Simulation summary

Q: What does PET-OMAD-S (machine-learned potential) give for LiAlSi in F-43m?
A: The orientation-averaged linear thermal expansion coefficient αL(300 K) is 11.04 ×10⁻⁶ K⁻¹, the mean Gruneisen parameter ⟨γ⟩ (300 K) is 1.053, the heat capacity at constant pressure (300 K) is 63.99 J/(mol K) and the S(298.15 K) is 61.92 J/(mol K).

Q: What does r²SCAN give for ZrAl3 (zirconium trialuminide) in R-3m, #166?
A: The orientation-averaged linear thermal expansion coefficient αL(300 K) is 10.72 ×10⁻⁶ K⁻¹, the mean Gruneisen parameter ⟨γ⟩ (300 K) is 1.632, the heat capacity at constant pressure (300 K) is 91.60 J/(mol K) and the S(298.15 K) is 97.84 J/(mol K).
When ZrAl3 (tetragonal, I4/mmm) is measured, the linear thermal expansion coefficient is 12.1 10⁻⁶/K.

Q: What does r²SCAN give for La3AlO in Pm-3m, #221?
A: The orientation-averaged linear thermal expansion coefficient αL(300 K) is 9.903 ×10⁻⁶ K⁻¹, the mean Gruneisen parameter ⟨γ⟩ (300 K) is 1.362, the heat capacity at constant pressure (300 K) is 120.60 J/(mol K) and the S(298.15 K) is 188.25 J/(mol K).

Task: estimate the GGA-PBEsol result for Ir3Se8 in R-3, #148.
Answer: orientation-averaged linear thermal expansion coefficient αL(300 K) 7.367 ×10⁻⁶ K⁻¹, mean Gruneisen parameter ⟨γ⟩ (300 K) 1.006, heat capacity at constant pressure (300 K) 262.8 J/(mol K) and S(298.15 K) 367.0 J/(mol K)

Q: What does GGA-PBEsol give for MoIr3 in Pm-3m, #221?
A: The orientation-averaged linear thermal expansion coefficient αL(300 K) is 6.503 ×10⁻⁶ K⁻¹, the mean Gruneisen parameter ⟨γ⟩ (300 K) is 2.556, the heat capacity at constant pressure (300 K) is 98.80 J/(mol K) and the S(298.15 K) is 136.68 J/(mol K).

Task: estimate the r²SCAN result for Ti2IrPtGe2 in P-4m2.
Answer: orientation-averaged linear thermal expansion coefficient αL(300 K) 7.089 ×10⁻⁶ K⁻¹, mean Gruneisen parameter ⟨γ⟩ (300 K) 1.608, heat capacity at constant pressure (300 K) 144.66 J/(mol K) and S(298.15 K) 192.12 J/(mol K)

Q: What does PET-OMAD-S (machine-learned potential) give for cubic cadmium telluride (CdTe) (at 1 GPa)?
A: The orientation-averaged linear thermal expansion coefficient αL(300 K) is 3.936 ×10⁻⁶ K⁻¹, the mean Gruneisen parameter ⟨γ⟩ (300 K) is 0.436, the heat capacity at constant pressure (300 K) is 48.68 J/(mol K) and the S(298.15 K) is 94.24 J/(mol K).
In the lab, CdTe (F-43m) at ambient pressure shows a heat capacity of 49.89 J/(mol K) (298.15 K) and a standard entropy of 23 cal/(mol K) (300 K). In the lab, CdTe (zincblende, F-43m) at ambient pressure shows a linear thermal expansion coefficient of 4.9 10⁻⁶/K (average) and a Grüneisen parameter of -0.85 (low-temperature limit, from thermal expansion).

Task: estimate the PET-OMAD-S (machine-learned potential) result for CaH2 (calcium hydride) in Fm-3m, #225.
Answer: orientation-averaged linear thermal expansion coefficient αL(300 K) 16.55 ×10⁻⁶ K⁻¹, mean Gruneisen parameter ⟨γ⟩ (300 K) 1.366, heat capacity at constant pressure (300 K) 38.88 J/(mol K) and S(298.15 K) 35.85 J/(mol K)
When CaH2 (Pnma) is measured, the heat capacity is 41 J/(mol K) (single crystal, 298 K) and the standard entropy is 41 J/(mol K) (298 K).

Q: What does LDA give for CaMg3Te4 in Pm-3m, #221?
A: The orientation-averaged linear thermal expansion coefficient αL(300 K) is 19.09 ×10⁻⁶ K⁻¹, the mean Gruneisen parameter ⟨γ⟩ (300 K) is 1.907, the heat capacity at constant pressure (300 K) is 198.56 J/(mol K) and the S(298.15 K) is 324.24 J/(mol K).

Task: estimate the r²SCAN result for Sc4Pt4Bi3Sb in P-43m, #215.
Answer: orientation-averaged linear thermal expansion coefficient αL(300 K) 9.285 ×10⁻⁶ K⁻¹, mean Gruneisen parameter ⟨γ⟩ (300 K) 1.781, heat capacity at constant pressure (300 K) 290.2 J/(mol K) and S(298.15 K) 449.0 J/(mol K)

Task: estimate the r²SCAN result for rhombohedral aluminium fluoride (AlF3).
Answer: orientation-averaged linear thermal expansion coefficient αL(300 K) 17.29 ×10⁻⁶ K⁻¹, in-plane (⊥ c) coefficient of linear thermal expansion at 300 K 25.09 ×10⁻⁶ K⁻¹, linear thermal expansion coefficient parallel to the c axis at 300 K 1.708 ×10⁻⁶ K⁻¹, mean Gruneisen parameter ⟨γ⟩ (300 K) 0.707, heat capacity at constant pressure (300 K) 74.08 J/(mol K) and S(298.15 K) 64.24 J/(mol K)
When it is measured, the heat capacity is 75.1 J/(mol K) (298 K) and the standard entropy is 15.89 cal/(mol K) (α, 298 K).

Q: What does GGA-PBEsol give for InNbO4 (indium niobate) in P2/c, #13?
A: The orientation-averaged linear thermal expansion coefficient αL(300 K) is 4.187 ×10⁻⁶ K⁻¹, the mean Gruneisen parameter ⟨γ⟩ (300 K) is 0.829, the heat capacity at constant pressure (300 K) is 115.08 J/(mol K) and the S(298.15 K) is 114.48 J/(mol K).

Task: estimate the GGA-PBEsol result for rock-salt BaO in Fm-3m.
Answer: orientation-averaged linear thermal expansion coefficient αL(300 K) 15.11 ×10⁻⁶ K⁻¹, mean Gruneisen parameter ⟨γ⟩ (300 K) 1.874, heat capacity at constant pressure (300 K) 48.32 J/(mol K) and S(298.15 K) 73.70 J/(mol K)
As measured, BaO (Fm-3m) has a linear thermal expansion coefficient of 12.8 10⁻⁶/K (NaCl type, mean coefficient on heating, labelled alpha-1000), a Grüneisen parameter of 1.56, a heat capacity of 47.28 J/(mol K) (rock salt, 298 K) and a standard entropy of 70.29 J/(mol K) (298 K).

Q: What does r²SCAN give for MgSe (magnesium selenide) in R3m, #160?
A: The orientation-averaged linear thermal expansion coefficient αL(300 K) is 6.062 ×10⁻⁶ K⁻¹, the mean Gruneisen parameter ⟨γ⟩ (300 K) is 0.630, the heat capacity at constant pressure (300 K) is 46.00 J/(mol K) and the S(298.15 K) is 63.46 J/(mol K).
Experimentally, MgSe (rock salt, Fm-3m) has a heat capacity of 47.98 J/(mol K) (298 K) and a standard entropy of 62.76 J/(mol K) (298 K).

Q: What does GGA-PBEsol give for TeSe5 in C2, #5?
A: The orientation-averaged linear thermal expansion coefficient αL(300 K) is 21.80 ×10⁻⁶ K⁻¹, the mean Gruneisen parameter ⟨γ⟩ (300 K) is 1.048, the heat capacity at constant pressure (300 K) is 147.96 J/(mol K) and the S(298.15 K) is 253.98 J/(mol K).

Task: estimate the GGA-PBEsol result for chalcopyrite copper aluminum diselenide (CuAlSe2).
Answer: orientation-averaged linear thermal expansion coefficient αL(300 K) 6.565 ×10⁻⁶ K⁻¹, mean Gruneisen parameter ⟨γ⟩ (300 K) 0.803, heat capacity at constant pressure (300 K) 92.20 J/(mol K) and S(298.15 K) 134.20 J/(mol K)

Q: What does PET-OMAD-S (machine-learned potential) give for fluorite-type PtSn2 in Fm-3m?
A: The orientation-averaged linear thermal expansion coefficient αL(300 K) is 12.69 ×10⁻⁶ K⁻¹, the mean Gruneisen parameter ⟨γ⟩ (300 K) is 1.952, the heat capacity at constant pressure (300 K) is 74.61 J/(mol K) and the S(298.15 K) is 132.54 J/(mol K).

Task: estimate the PET-OMAD-S (machine-learned potential) result for AgAu3In8 in Pm-3m, #221.
Answer: orientation-averaged linear thermal expansion coefficient αL(300 K) 22.48 ×10⁻⁶ K⁻¹, mean Gruneisen parameter ⟨γ⟩ (300 K) 2.486, heat capacity at constant pressure (300 K) 308.4 J/(mol K) and S(298.15 K) 574.6 J/(mol K)

Task: estimate the GGA-PBEsol result for rock-salt zirconium carbide (ZrC).
Answer: orientation-averaged linear thermal expansion coefficient αL(300 K) 5.462 ×10⁻⁶ K⁻¹, mean Gruneisen parameter ⟨γ⟩ (300 K) 1.585, heat capacity at constant pressure (300 K) 37.88 J/(mol K) and S(298.15 K) 32.68 J/(mol K)
In the lab, ZrC (Fm-3m) shows a linear thermal expansion coefficient of 6.73 10⁻⁶/K (293 to 1373 K), a heat capacity of 37.9 J/(mol K) (298 K) and a standard entropy of 7.96 cal/(mol K) (single crystal, 298.15 K).

Q: What does GGA-PBEsol give for YTi3B8 in P6/mmm, #191?
A: The orientation-averaged linear thermal expansion coefficient αL(300 K) is 5.275 ×10⁻⁶ K⁻¹, the mean Gruneisen parameter ⟨γ⟩ (300 K) is 1.310, the heat capacity at constant pressure (300 K) is 188.6 J/(mol K) and the S(298.15 K) is 129.2 J/(mol K).

Task: estimate the r²SCAN result for Ti4IrRh3Sb4 in P-43m, #215.
Answer: orientation-averaged linear thermal expansion coefficient αL(300 K) 6.939 ×10⁻⁶ K⁻¹, mean Gruneisen parameter ⟨γ⟩ (300 K) 1.642, heat capacity at constant pressure (300 K) 281.4 J/(mol K) and S(298.15 K) 365.3 J/(mol K)

Q: What does PET-OMAD-S (machine-learned potential) give for Ru3PdAl4 in Im-3m, #229?
A: The orientation-averaged linear thermal expansion coefficient αL(300 K) is 8.723 ×10⁻⁶ K⁻¹, the mean Gruneisen parameter ⟨γ⟩ (300 K) is 1.838, the heat capacity at constant pressure (300 K) is 180.00 J/(mol K) and the S(298.15 K) is 198.40 J/(mol K).

Task: estimate the PET-OMAD-S (machine-learned potential) result for geikielite (MgTiO3) in R-3.
Answer: orientation-averaged linear thermal expansion coefficient αL(300 K) 8.655 ×10⁻⁶ K⁻¹, mean Gruneisen parameter ⟨γ⟩ (300 K) 1.426, heat capacity at constant pressure (300 K) 93.65 J/(mol K) and S(298.15 K) 76.45 J/(mol K)
In experiments on MgTiO3 (R-3), the linear thermal expansion coefficient is 9.2 10⁻⁶/K (313 to 673 K, commercial dielectric ceramic grade), the heat capacity is 91.88 J/(mol K) (298 K) and the standard entropy is 74.6 J/(mol K) (geikelite, 298.15 K).

Task: estimate the GGA-PBEsol result for TiAlN2 in P4/mmm.
Answer: orientation-averaged linear thermal expansion coefficient αL(300 K) 7.420 ×10⁻⁶ K⁻¹, mean Gruneisen parameter ⟨γ⟩ (300 K) 1.839, heat capacity at constant pressure (300 K) 71.92 J/(mol K) and S(298.15 K) 52.92 J/(mol K)